Simulation summary

Al1 Ga1 Se3 (Cc) / r2SCAN and r2SCAN+rVV10 / index of refraction for b-polarized light 2.486 / refractive index for light polarized at θ = 72° from z and φ = 0° from x 2.491 / index of refraction for c-polarized light 2.543
Sn3GeS4 (Pm) / r2SCAN / refractive index for light polarized at θ = 79° from z and φ = 180° from x 3.341 / refractive index for light polarized at θ = 11° from z and φ = 0° from x 3.528 / index of refraction for b-polarized light 3.602
C18H12N6O4Zn (C2) / r2SCAN / refractive index for light polarized at θ = 71° from z and φ = 0° from x 1.490 / refractive index for light polarized at θ = 19° from z and φ = 180° from x 1.776 / index of refraction for b-polarized light 1.801
B1 S3 Sm1 (Pna2$_{1}$) / r2SCAN / n$_{a}$ 2.431 / index of refraction for b-polarized light 2.527 / index of refraction for c-polarized light 2.523
AgAlSiO4 (I-4) / r2SCAN / refractive index n$_{⊥}$ for polarisation normal to c 1.685 / index of refraction for c-polarized light 1.681
Br2 Nb1 O1 (C2) / r2SCAN / refractive index for light polarized at θ = 75° from z and φ = 0° from x 2.045 / index of refraction for b-polarized light 2.303 / index of refraction for c-polarized light 2.607
Mo1 Te2 (P$\bar{6}$m2) / r2SCAN and r2SCAN+rVV10 / refractive index n$_{⊥}$ for polarisation normal to c 4.112 / index of refraction for c-polarized light 2.280; vs expt.: Mo1 Te2 (2H, P63/mmc): refractive index = 4.84 (at 1550 nm, in the basal plane, spectroscopic ellipsometry), refractive index = 3.3 (at 1550 nm, along c, spectroscopic ellipsometry)
Ag3 Au1 S2 (R32) / r2SCAN / refractive index n$_{⊥}$ for polarisation normal to c 2.679 / index of refraction for c-polarized light 2.811
Ag2AlSbTe4 (I-4) / r2SCAN / refractive index n$_{⊥}$ for polarisation normal to c 3.290 / index of refraction for c-polarized light 3.333
Al4 Ba1 O7 (Pmn2$_{1}$) / r2SCAN / n$_{a}$ 1.664 / index of refraction for b-polarized light 1.672 / index of refraction for c-polarized light 1.674
KZn4Sb3O12 (R3) / r2SCAN / refractive index n$_{⊥}$ for polarisation normal to c 1.928 / index of refraction for c-polarized light 1.944
Al1 S5 Sb1 Sr2 (Cmc2$_{1}$) / r2SCAN / n$_{a}$ 2.630 / index of refraction for b-polarized light 2.383 / index of refraction for c-polarized light 2.363
Ag1 Bi2 S6 Sb1 (R3) / r2SCAN and r2SCAN+rVV10 / refractive index n$_{⊥}$ for polarisation normal to c 3.367 / index of refraction for c-polarized light 3.182
Ag1 Ca1 F6 In1 (P4$_{2}$nm) / r2SCAN / refractive index n$_{⊥}$ for polarisation normal to c 1.503 / index of refraction for c-polarized light 1.532
Cd1 Te2 Zn1 (P$\bar{4}$m2) / r2SCAN and r2SCAN+rVV10 / refractive index n$_{⊥}$ for polarisation normal to c 2.773 / index of refraction for c-polarized light 2.781
beta-Li3PO4 (Pmn21) / r2SCAN / n$_{a}$ 1.562 / index of refraction for b-polarized light 1.557 / index of refraction for c-polarized light 1.570; vs expt.: refractive index = 1.55 (at 589 nm, least principal value, optical mineralogy), refractive index = 1.557 (lithiophosphate, at 589 nm, middle principal value)
Mo1 Nb12 O33 (P1) / r2SCAN / refractive index for light polarized at θ = 74° from z and φ = −167° from x 2.250 / refractive index for light polarized at θ = 76° from z and φ = −73° from x 2.252 / refractive index for light polarized at θ = 22° from z and φ = 56° from x 2.283
Li1 O4 P1 Zn1 (Pna2$_{1}$) / r2SCAN / n$_{a}$ 1.611 / index of refraction for b-polarized light 1.613 / index of refraction for c-polarized light 1.601
Bi2 S2 Te1 (R3m) / r2SCAN / refractive index n$_{⊥}$ for polarisation normal to c 4.160 / index of refraction for c-polarized light 3.221
Au2 Ba1 S4 Sn1 (C222$_{1}$) / r2SCAN / n$_{a}$ 2.816 / index of refraction for b-polarized light 2.412 / index of refraction for c-polarized light 2.613
La2 O4 (Amm2) / r2SCAN / n$_{a}$ 2.072 / index of refraction for b-polarized light 2.042 / index of refraction for c-polarized light 1.950
O14 Pt1 Si2 Sr8 (C2) / r2SCAN / index of refraction for b-polarized light 1.844 / refractive index for light polarized at θ = 51° from z and φ = 180° from x 1.874 / refractive index for light polarized at θ = 39° from z and φ = 0° from x 1.887
Sr3LaNb3O12 (R3) / r2SCAN / refractive index n$_{⊥}$ for polarisation normal to c 2.185 / index of refraction for c-polarized light 2.003
As2 Mg1 Sr2 (Cmc2$_{1}$) / r2SCAN / n$_{a}$ 2.742 / index of refraction for b-polarized light 2.693 / index of refraction for c-polarized light 2.741
α-PtO$_{2}$ (P6$_{3}$mc) / r2SCAN / refractive index n$_{⊥}$ for polarisation normal to c 3.100 / index of refraction for c-polarized light 1.892